Calculated properties

Task: estimate the the RPA on the volume (on PBEsol's orbitals) result for MgCeF6 (space group P42/m).
Answer: RPA atomic volume 12.29 Å^3/atom

Task: estimate the the RPA on the volume (on PBEsol's orbitals) result for MgSO3·5H2O (space group P1).
Answer: RPA atomic volume 8.85 Å^3/atom

Task: estimate the the RPA on the volume (on PBEsol's orbitals) result for Fe2SeS3 (space group Pm).
Answer: RPA atomic volume 14.36 Å^3/atom

Q: What does the RPA on the volume (on PBEsol's orbitals) give for BiAgFr2 (space group Cmcm)?
A: The RPA atomic volume is 44.27 Å^3/atom.

Q: What does the RPA on the volume (on PBEsol's orbitals) give for rock-salt NaCl (space group Fm-3m)?
A: The RPA atomic volume is 22.02 Å^3/atom.
When it is measured, the volume is 22.19 Å³/atom (diffraction).

Task: estimate the the RPA on the volume (on PBEsol's orbitals) result for Al2RaTe4 (space group Cccm).
Answer: RPA atomic volume 36.58 Å^3/atom